First-principles data

TlRa₂LaCu₂O₇ in Pmm2 by r2SCAN+U -> net moment 0.00 μB/atom
LaPuBr6 in R-3 by r2SCAN+rVV10 -> distance to the next valence band of its spin 0.19 eV, distance to the valence top of the other spin 1.59 eV
ordered CuIn₀.₅Al₀.₅Se₀.₅S₁.₅ in P1 by r2SCAN + spin-orbit coupling (remark: The undoped crystal's own electrons and holes change the coefficient by 10 μV/K or more up to 10¹⁸ per cm³ at 900 K, and the second set's often at heavier doping and lower temperature too. Those values hang on the gap, and on giving electrons and holes the same relaxation time. r2SCAN usually makes a gap too narrow. HSE06 gives these bands a gap of 1.87 eV) -> undoped Seebeck coefficient with scattering by density of states (600 K) -836 μV/K, undoped Seebeck coefficient with scattering by density of states (900 K) -538 μV/K
Zr₅TiO₆ in P-6 by r2SCAN meta-GGA -> density of states within about 0.4 eV of the Fermi level 0.083 states/eV per atom, highest zone-centre vibration of the computed cell 549.4 cm⁻¹, energy of mixing from TiO and ZrO in the P-62m structure 21.39 meV/atom
rutile GeO₂, substitutional N impurity at the O site adjacent to a substitutional As impurity at the Ge site by HSE06 hybrid DFT (remark: As_Ge–N_O(+6) may not be converged; the host may rearrange around As_Ge–N_O(+6)) -> metastable transition level above valence band (+6/+5) 0.15 eV, metastable transition level below conduction band (+6/+5) 3.59 eV
YAB (YAl₃(BO₃)₄) in R32 by r2SCAN meta-GGA -> rms displacement along one axis (B, 0 K) 4.9 pm, rms displacement along one axis (B, 300 K) 6.3 pm, rms displacement along one axis (O, 0 K) 5.2 pm, rms displacement along one axis (O, 300 K) 7.1 pm, rms displacement along one axis (Al, 0 K) 4.2 pm, rms displacement along one axis (Al, 300 K) 5.8 pm
MgTi5In2 in Amm2 by r2SCAN meta-GGA -> energy of formation -0.16 eV/atom
PdSe6I2 in P-1 by r2SCAN+rVV10 -> mean Bader basin volume (Pd) 19.5 Å³, mean Bader basin volume (Se) 26.8 Å³, mean Bader basin volume (I) 38.8 Å³
MoO₃-II in P2₁/m by r2SCAN+rVV10 -> volume 12.3 Å³/atom; vs experiment: MoO3 (Pnma): volume = 12.68 Å³/atom (293 K, diffraction)
Sr₂Pd₃InGe₄ in P-4m2 by r2SCAN meta-GGA -> states at the Fermi level 0.43 per eV per atom
BiNi₂ScO₆ in R3 by r2SCAN+U -> quadrupole coupling size (Sc) 9.34 MHz, highest NQR line (Sc) 2.00 MHz
BAs(001)/WC interface by r2SCAN with HSE06 band edges (remark: this method failed a lab check: a barrier's change between two contacts on one III–V crystal; this method failed a lab check: a barrier's change between two nitrides or other such compounds on Si or Ge) -> electron barrier 1.20 eV, hole barrier 0.564 eV